First-principles data

* Sr2V2O7 [C2/m], on the lattice of Ba2V2O7: PBEsol0 calculated minimum direct energy gap 5.699 eV; vs experiment: unstrained Sr2V2O7 (P-1): band gap 2.97 eV (powder, UV-visible absorption edge)
* CO2 [Pbcn]: BEEF-vdW cell volume per atom 16 Å³/atom; vs experiment: CO2 (Pa-3): volume 14.82 Å³/atom (150 K, diffraction)
* SrPtGa3 [Cmcm], (100) surface, 6.3 Å film: GAM (remark: doubtful: it includes the strain energy of another functional's geometry) E$_{surf}$ 0.7 J/m^2
* Ge$_{3}$Se$_{2}$S [C2/m, no. 12]: DFT (r2SCAN) DOS at E$_{F}$ 0.002 per eV per atom
* LiN$_{3}$ (lithium nitride) [C2/m, no. 12]: r2SCANh, of the electrons alone, at long wavelengths birefringence δ 0.525, index of refraction (n) 1.653
* C$_{2}$H$_{16}$B$_{9}$N [P2$_{1}$, no. 4]: r2SCAN+rVV10 Bader partial charge averaged over C sites 0.54 e, Bader partial charge averaged over H sites -0.46 e, Bader partial charge averaged over B sites 0.88 e, Bader partial charge averaged over N sites -1.61 e
* RbRhAs (rubidium rhodium arsenide) [P4/nmm, no. 129]: r2SCAN+rVV10 color coordinate L* 63, redness (a*) -9, b* value -2, C* 9
* Cs$_{3}$RbV$_{2}$Br$_{9}$ (cesium rubidium vanadium bromide) [C2/m, no. 12]: r2SCAN+U+rVV10 main component V$_{zz}$ of the EFG tensor at Rb -3.13 ×10²¹ V/m², Rb quadrupolar asymmetry parameter η$_{Q}$ 0.13, magnitude of e²qQ/h at the Rb site 10.1 MHz, frequency of the uppermost Rb NQR line 5.07 MHz, main component V$_{zz}$ of the EFG tensor at V -3.54 ×10²¹ V/m², V quadrupolar asymmetry parameter η$_{Q}$ 0.15
* Ba2IrNiZn6 [R-3m], -1% uniaxial strain along [1-100]: PET-OMat-S (machine-learned potential) cell volume per atom 22 Å³/atom
* Sc6P2N [P21/c]: DFT (r2SCAN) reflectivity (450 nm) 29 %, reflectivity (550 nm) 36 %, reflectivity (633 nm) 40 %, reflectivity (650 nm) 41 %
* rocksalt BaTe, oxygen on the tellurium site ($\mathrm{O_{Te}}$): hybrid DFT (HSE06) (2+/0) CTL above the VBM 0.23 eV, (2+/0) CTL below the CBM 2.07 eV
* Mg$_{3}$Zn$_{3}$S$_{4}$Te$_{2}$ [P3m1, no. 156]: TASK conduction-band effective mass 0.28 m₀